r2SCAN with HSE06 band edges run on tetragonal barium peroxide (space group I4/mmm), substitutional fluorine on the oxygen site (F_O), chemical potentials set by the host's decomposition products (remark: further charges may be stable) finished: defect formation enthalpy with the Fermi energy at midgap = 1.07 eV
DFT-r2SCAN run on Hf6MnFe5 (space group Immm) finished: interband contribution to ε_2 at 0.5 eV = 4.7, interband contribution to ε_2 at 0.75 eV = 9.1, interband contribution to ε_2 at 1 eV = 17, interband contribution to ε_2 at 1.25 eV = 19, interband contribution to ε_2 at 1.5 eV = 21, interband contribution to ε_2 at 2 eV = 27
DFT-r2SCAN run on La₃ZnAlS₇ (space group P6₃), at 300 kelvin finished: lattice thermal conductivity κ_L = 1.8 W/(m·K), isotopically pure lattice thermal conductivity = 1.8 W/(m·K), κ_ph with boundary scattering for 100 nm grains = 1.3 W/(m·K), lattice thermal diffusivity = 1.1 mm²/s, volumetric heat capacity at constant volume = 1.61 MJ/(m³ K), heat-capacity-weighted anharmonic phonon linewidth as a percentage of frequency = 1.8
DFT-r2SCAN run on Mg₈IrPt₂ (space group C2/m) finished: shear modulus μ = 25.5 GPa, Young's modulus E = 67.6 GPa, ν = 0.32, mass density = 6.50 g/cm³, B = 55.6 GPa, A^U = 3.6
DFT-r2SCAN run on Y₃Ag₂Sn₄ (space group C2/m) finished: volume = 24.9 Å^3/atom
DFT-r2SCAN run on Cu2InGaS4 (space group I-42m) finished: average self-force constant of Cu = 61 N/m, average self-force constant of In = 153 N/m, average self-force constant of Ga = 172 N/m, average self-force constant of S = 155 N/m
DFT-r2SCAN run on a-Ni₆₃Cu₉Si₂₈ (remark: a learned potential made the glass) finished: ρ = 7.639 g/cm³, mean coordination number (MCN) = 11.983, average bond length = 2.478 angstrom, ΔE_form = -0.332 eV atom⁻¹
DFT-r2SCAN run on Na₂AgIrF₈ (space group P2/m) finished: electron effective mass = 17.00 m_0
DFT-r2SCAN run on RbHB₂P₂O₉ (space group P2₁/c), at 600 kelvin finished: lattice contribution to the thermal conductivity parallel to a = 1.5 W/(m·K), lattice thermal conductivity along the b axis = 1.2 W/(m·K), c-axis phonon thermal conductivity k_ph = 1.3 W/(m·K)
DFT-r2SCAN run on Zr2FeNiSb2 (space group I-42d), 57Fe Mössbauer spectrum finished: isomer shift at Fe nuclei relative to bcc Fe = 0.16 mm/s, Fe quadrupole splitting = 0.06 mm/s, EFG tensor eigenvalue V_zz for Fe = 0.39 ×10²¹ V/m², EFG asymmetry parameter η at the Fe site = 0.00
DFT-r2SCAN run on Cu₃TeS₃Cl(112̄0) (space group R3m), terminated by Cu over 2 S, from the bulk band edges finished: surface ionization energy = 5.63 eV
r2SCAN+rVV10 with HSE06 band edges run on P-3m1 CaMg2Bi2(10-11) on Pmc21 ScAlN2(100) [wurtzite (11-20)] finished: VBM of CaMg₂Bi₂ relative to ScAlN₂ = 1.62 eV, CBM of CaMg₂Bi₂ relative to ScAlN₂ = -2.02 eV
r2SCAN+rVV10 with HSE06 band edges run on monoclinic HfTe₃ (001) deposited on β-Lu₂Si₂O₇ (010) (remark: this method failed a lab check: a barrier's change between two metals on one substrate) finished: n-type Schottky barrier = 5.06 eV, p-type Schottky barrier = 1.66 eV
r2SCAN with HSE06 band edges run on Ag₂SnGeS₄ (space group Pmn2₁), silver-on-tin antisite defect (Ag_Sn) finished: number of unpaired electrons in the 0 charge state = 1, number of unpaired electrons in the -1 charge state = 0.00, number of unpaired electrons in the -3 charge state = 0.00
DFT-r2SCAN run on W₃CoB₃ (space group Cmcm) (remark: metallic, and in good metals electrons carry most of the heat) finished: bulk modulus divided by modulus of rigidity = 1.62, compressional wave velocity = 6.64 km s⁻¹, transverse elastic wave velocity v_t = 3.86 km s⁻¹, Debye sound velocity v_D = 4.28 km s⁻¹, Debye temperature = 588 K, minimal lattice thermal conductivity (k_min) = 1.7 W/(m·K)
DFT-PBEsol run on americium dibromide (space group P2₁/c) (remark: without LO-TO splitting) finished: ω_max(Γ) = 147 cm⁻¹
DFT-HSE06 run on non-crystalline Al₅₀N₅₀ (at.%), boron at an interstitial site (Bᵢ) (remark: this method missed its lab check in oxides; a learned potential made the glass; often inside a band) finished: std. dev. over sites, vertical level vs. VBM, +1 → +2 = 0.24 eV
HSE06 + spin-orbit coupling run on monazite-type strontium chromate, valence-band holes (remark: The holes are so heavy that they may hop rather than move in bands, which the calculation assumes) finished: largest ratio of power factor to scattering time at 300 K = 7.1 ×10¹⁰ W/(m K² s), largest ratio of power factor to scattering time at 600 K = 9.0 ×10¹⁰ W/(m K² s), largest ratio of power factor to scattering time at 900 K = 9.4 ×10¹⁰ W/(m K² s)
DFT-HSE06 run on LiNbPt₂ (space group P4/mmm), biaxially strained by -1% in the (001) plane (remark: doubtful) finished: Fermi-surface average of v_F = 8.412 10⁵ m/s
DFT-HSE06 run on Cu2CdSiTe2S2 (space group Fmm2), Al on Si's site finished: (−/0) charge transition level above the VBM = 0.05 eV, (−/0) charge transition level below the CBM = 1.12 eV
r2SCAN + spin-orbit coupling run on LiBiO₂ (space group Ibam), conduction electrons finished: largest ratio of power factor to scattering time at 300 K = 16 ×10¹⁰ W/(m K² s), largest ratio of power factor to scattering time at 600 K = 43 ×10¹⁰ W/(m K² s), largest ratio of power factor to scattering time at 900 K = 68 ×10¹⁰ W/(m K² s)
self-consistent phonons (a learned potential corrected by r2SCAN+rVV10, on DFT's structure as the potential relaxed it when warm) run on Ca₂CdBi₂ (space group Pm), temperature: 300 finished: lowest static phonon frequency in the supercell at 300 K (SCPH, r2SCAN-corrected potential) = 4 cm⁻¹, static-limit frequency of the lowest-lying mode that doubles the unit cell, from SCPH at 300 K with a machine-learned potential corrected to the r2SCAN level = 23 cm⁻¹, static frequency of the lowest Γ-point optical phonon at 300 K from SCPH with an r2SCAN-corrected potential = 4 cm⁻¹, anharmonicity score σ^A with quantum zero-point fluctuations at 300 K from SCPH using an r2SCAN-corrected machine-learned potential = 0.26, V(300 K) from SCPH with an ML potential corrected to r²SCAN = 31.14 Å^3/atom, vibrational contribution to the free energy at 300 K by SCPH with an interatomic potential corrected to the r2SCAN level = -62.6 meV per atom
DFT-HSE06 run on gallium(III) phosphide, substitutional oxygen on the phosphorus site adjacent to substitutional tellurium on the phosphorus site (O_P–Te_P) (remark: the host may rearrange around O_P–Te_P(0)) finished: M_tot (q = 0) = 0 μB
DFT-r2SCAN run on NiSi (space group C2/m) finished: shear modulus μ = 70.1 GPa, Young's modulus E = 185 GPa, ν = 0.32, mass density = 6.02 g/cm³, B = 152 GPa, A^U = 2.3; vs observed: NiSi (Pnma): Young's modulus = 132 GPa (average in polycrystalline thin film), density = 5.99 g/cm³, bulk modulus = 165 GPa (powder, 300 K, synchrotron X-ray diffraction in a diamond anvil cell)
r2SCAN+rVV10 run on Bi₃Sb (space group R3m) finished: plasma frequency = 1.31 eV, root-mean-square Fermi velocity = 6.01 ×10⁵ m/s, ρ_0 × λ = 183 ×10⁻¹⁶ Ω m², minimum plasma frequency = 1.28 eV, plasma frequency along the direction where it is highest = 1.37 eV, best-axis ρλ = 164 ×10⁻¹⁶ Ω m²
r2SCAN+rVV10 run on hexagonal PbI₂ (0001) [4H polytype] deposited on orthorhombic Sb₂Se₃ (100) finished: work of interfacial separation = 0.167 J/m^2, shortest interatomic distance across the interface = 3.81 angstrom, interface dipole Δ = -0.0567 eV
DFT-r2SCAN run on ZnSeO4 (space group I-4) finished: electron mass m* in the basal (ab) plane = 0.60 m_0, electron effective mass along c = 0.53 m_0
DFT-HSE06 run on CsAgF₅ (space group Immm) finished: calculated lowest direct bandgap = 1.43 eV
DFT-r2SCAN run on YPd₂O₄ (space group I4₁/a) finished: magnetization M = 0.00 μB per atom
DFT-HSE06 run on CoPt6Sn (space group P4/mmm) finished: calculated VBM–CBM gap = 0.00 eV
r2SCAN+rVV10 run on C₈H₁₀CuN₆S₂ (space group P1̄) finished: m_e* (DOS) = 23 m_0, 300 K effective density of conduction-band states N_C = 2.7e+21 cm⁻³, energy of the next same-spin conduction band above the lowest conduction band = 1.52 eV, m_h = 24 m_0, density of states effective mass of holes = 10 m_0, N_V (300 K) = 8.3e+20 cm⁻³
r2SCAN+U run on MgCd₂FeSn₂O₈ (space group C2/m) (remark: the magnetic order is undecided) finished: maximum local magnetic moment = 3.48 μB, saturation magnetization = 0.00 T, energy of the lowest non-ferromagnetic order relative to the ferromagnetic state = -4 meV per magnetic atom